{"compound": "Cs2PdS2", "space_group": "Immm", "system": "on the lattice of Cs2PdSe2", "method": "HLE17", "effective mass of electrons [m₀]": 1.66}
{"compound": "monoclinic Se6 Sn1 Te2", "space_group": "C2/m, monoclinic", "method": "r2SCAN and r2SCAN+rVV10", "electronic contribution to the dielectric constant": 16.0, "vibrational part of the static dielectric constant": 44.7, "refraction index": 4.00, "linear birefringence": 1.259, "sub-bandgap reflectance": 0.360, "electronic part of the polarisability (αel) [Å³ per formula unit]": 49.0}
{"compound": "rhombohedral Np1 Rb4 S8 Tb3", "space_group": "R-3m, rhombohedral", "method": "r2SCAN+rVV10 shifted to the HSE06 gap", "remark": "4f levels left out", "computed onset–gap separation (E_onset − E_gap) [eV]": 0.05, "photon energy at which the direct absorption coefficient reaches 10 μm⁻¹ [eV]": 4.27, "direct-transition absorption coefficient α(589 nm) [per μm]": 3.4, "ideal solar cell efficiency for a 0.5 μm thick absorber with direct absorption only [%]": 24.2}
{"compound": "tetragonal thorium oxyselenide", "space_group": "P4/nmm, tetragonal", "system": "selenium self-interstitial, growth conditions most conducive to defect formation", "method": "r2SCAN with HSE06 band edges", "remark": "further charges may be stable", "defect formation energy at mid-gap [eV]": 4.19}
{"compound": "monoclinic Hf1 Se6 Zr3", "space_group": "C2/m, monoclinic", "method": "r²SCAN", "mean atomic volume [Å³/atom]": 23.1}
{"compound": "rhombohedral Ba3As2O8(0001)/orthorhombic PtF4(100) interface", "method": "r2SCAN+rVV10", "interface separation energy [J/m²]": 0.85, "shortest interfacial contact distance [angstrom]": 2.77, "interface dipole barrier [eV]": -5.00}
{"compound": "Y8SeS3", "space_group": "R-3m", "method": "r2SCAN+rVV10", "single-crystal elastic constant C11 [GPa]": 111, "single-crystal elastic constant C12 [GPa]": 41.0, "single-crystal elastic constant C13 [GPa]": 41.9, "single-crystal elastic constant C33 [GPa]": 104, "single-crystal elastic constant C44 [GPa]": 21.5, "single-crystal elastic constant C14 [GPa]": 5.4}
{"compound": "Ge/Si0.6875Ge0.1875Sn0.125 on Si0.1875Ge0.8125(001)", "method": "HSE06+SOC", "CBO (Si0.6875Ge0.1875Sn0.125 relative to Ge) [eV]": -0.297, "VBO (Ge relative to Si0.6875Ge0.1875Sn0.125) [eV]": 0.395, "computed energy gap of Ge [eV]": 0.710, "computed energy gap of Si0.6875Ge0.1875Sn0.125 [eV]": 0.808}
{"compound": "orthorhombic Au2 Mo3 Ta1", "space_group": "Amm2, orthorhombic", "method": "PBEsol", "lowest ω_opt(Γ) (< 0 if imaginary) [cm⁻¹]": 24.68}
{"compound": "orthorhombic GdScO3(001)/orthorhombic CsS(011) interface", "method": "r2SCAN+rVV10", "interface separation energy [J/m²]": 0.541, "shortest interfacial contact distance [angstrom]": 2.66, "interface dipole barrier [eV]": 2.69}
{"compound": "orthorhombic Ag1 Bi1 K2", "space_group": "Cmcm, orthorhombic", "method": "r2SCAN+rVV10", "zz component of the Bi electric-field-gradient tensor in its principal axis system [×10²¹ V/m²]": -23.9, "asymmetry parameter of the electric field gradient at Bi": 0.95, "magnitude of CQ(Bi) [MHz]": 244, "maximum bismuth nuclear quadrupole resonance (NQR) frequency [MHz]": 37.5}
{"compound": "orthorhombic Cu1 K2 P1", "space_group": "Cmcm, orthorhombic", "system": "(100) face", "method": "r2SCAN+rVV10", "specific surface energy [J/m²]": 0.38}
{"compound": "ThNF", "space_group": "R-3m", "system": "(10-10) surface, 5.7 Å film", "method": "r²SCAN", "valence band maximum below the vacuum level [eV]": 3.83}
{"compound": "orthorhombic Er1 P1 Pd1", "space_group": "Pnma, orthorhombic", "method": "r²SCAN", "5d-projected local density of states at the Fermi level per eV per erbium atom": 0.044, "4d-projected local density of states at the Fermi level per eV per palladium atom": 0.009, "3p-projected local density of states at the Fermi level per eV per phosphorus atom": 0.005}
{"compound": "monoclinic Cd1 P1 Sb1", "space_group": "C2, monoclinic", "method": "PBEsol", "lowest ω_opt(Γ) (< 0 if imaginary) [cm⁻¹]": 45.53, "mean κ_lat (T = 300 K) [W/m-K]": 2.248, "average κL at 300 K (isotopically pure) [W/m-K]": 2.260}
{"compound": "tetragonal Ba3 F2 O5 Sc2", "space_group": "I4/mmm, tetragonal", "system": "electrons", "method": "r2SCAN+SOC", "(PF/τ)_max (300 K, abs(S) ≥ 100 μV/K) [×10¹⁰ W/(m K² s)]": 12}
{"compound": "tetragonal La8 Pd9 Se12", "space_group": "I-42d, tetragonal", "method": "r²SCAN", "ΔHf [eV per atom]": -1.49}
{"compound": "CuMg5O6", "space_group": "C2/m", "system": "(131) surface, ending in CuMg5O6 over CuMg5O6", "method": "r²SCAN", "specific surface energy [J/m²]": 1.04}
{"compound": "tetragonal Ga1 Ge1 Pd2 Sr1", "space_group": "P4/nmm, tetragonal", "method": "r²SCAN", "unscreened free-carrier plasma energy ħω_p [eV]": 5.19, "minimum unscreened plasma energy over polarizations [eV]": 4.30, "first (lowest) plasmon energy [eV]": 12.67, "plasmonic quality factor −ε1/ε2 at 633 nm": 1.1, "solar absorptance of an opaque sample [%]": 29, "visible transmittance T_vis at a film thickness of 10 nm [%]": 43}
{"compound": "tetragonal Li1 Ni1 Rh1 Sb1", "space_group": "P4/nmm, tetragonal", "system": "(101) face, NSP calculation", "method": "r²SCAN", "specific surface energy [J/m²]": 1.16}
{"compound": "tetragonal Pd1 Pt3", "space_group": "I4/mmm, tetragonal", "system": "(111) face", "method": "r²SCAN", "specific surface energy [J/m²]": 1.83}
{"compound": "hexagonal WN(10-10)/B1 MgO(100) interface", "method": "r2SCAN+rVV10", "shortest interfacial contact distance [angstrom]": 2.08, "interface dipole barrier [eV]": 2.25}
{"compound": "triclinic B10 O21 Pb6", "space_group": "P-1, triclinic", "system": "boron self-interstitial", "method": "r2SCAN with HSE06 band edges", "remark": "further charges may be stable", "number of unpaired spins in charge state +3": 0.00, "number of unpaired spins in charge state +1": 0.00, "number of unpaired spins in charge state 0": 1}
{"compound": "InGaAsP", "space_group": "P-4m2", "system": "-1.5% uniaxial strain along [001]", "method": "HSE06", "lowest ω_opt(Γ) (< 0 if imaginary) [cm⁻¹]": 54.32}
{"compound": "Ca3Ir4Ge4", "space_group": "Immm", "method": "r²SCAN", "3d-projected local density of states at the Fermi level per eV per calcium atom": 0.21, "5d-projected local density of states at the Fermi level per eV per iridium atom": 0.40, "4s-projected local density of states at the Fermi level per eV per germanium atom": 0.032, "4p-projected local density of states at the Fermi level per eV per germanium atom": 0.38}
{"compound": "monoclinic GdCOB", "space_group": "Cm, monoclinic", "method": "r2SCAN, with HSE06's ε∞", "εs": 10.3, "experiment": "static permittivity 10.4 (along c, free permittivity ε33)"}
{"compound": "monoclinic Mo1 N4 Sc3", "space_group": "P2/c, monoclinic", "method": "r²SCAN", "ΔHf [eV per atom]": -1.80}
{"compound": "monoclinic Al5 As7 Ga3 P1", "space_group": "Pm, monoclinic", "system": "[001] axis strained uniaxially by +1.6%", "method": "HSE06", "cell length a [angstrom]": 6.893, "cell length b [angstrom]": 3.991, "c-axis lattice parameter [angstrom]": 13.46, "calculated density [g/cm3]": 4.102, "average nearest-neighbor distance [angstrom]": 2.441, "shortest center-to-vertex distance in the P coordination polyhedron [angstrom]": 2.397}
{"compound": "Zr3AlC2 MAX phase", "space_group": "P63/mmc", "method": "r2SCAN+SOC", "remark": "The undoped crystal's own electrons and holes change the coefficient by 10 μV/K or more up to 10²¹ per cm³ at 300 K, up to 10²¹ at 600 K and up to 10²¹ at 900 K, and the second set's often at heavier doping and lower temperature too. Those values hang on the overlap, and on giving electrons and holes the same relaxation time. r2SCAN can close a real gap. HSE06 gives these bands no gap", "ratio of electrical conductivity to relaxation time at 300 K without doping [×10¹⁸ per Ω m s]": 240, "ratio of electrical conductivity to relaxation time at 600 K without doping [×10¹⁸ per Ω m s]": 240, "ratio of electrical conductivity to relaxation time at 900 K without doping [×10¹⁸ per Ω m s]": 240}
{"compound": "rhombohedral Cd1 Ga1 Sb1 Se1", "space_group": "R3m, rhombohedral", "method": "LDA", "remark": "doubtful: it includes the strain energy of another functional's geometry", "ΔHf [eV per atom]": -0.32}
{"compound": "cubic Al3 Fe2 Si1", "space_group": "Fd-3m, cubic", "system": "indium substituting for iron, substituted fraction x = 1/8", "method": "PBEsol", "ΔE_sub [eV]": 3.48}
{"compound": "monoclinic platinum(IV) sulfate", "space_group": "C2/m, monoclinic", "system": "electrons", "method": "HSE06+SOC", "peak relaxation-time-normalized power factor at 300 K [×10¹⁰ W/(m K² s)]": 6.6, "peak relaxation-time-normalized power factor at 600 K [×10¹⁰ W/(m K² s)]": 10, "peak relaxation-time-normalized power factor at 900 K [×10¹⁰ W/(m K² s)]": 11}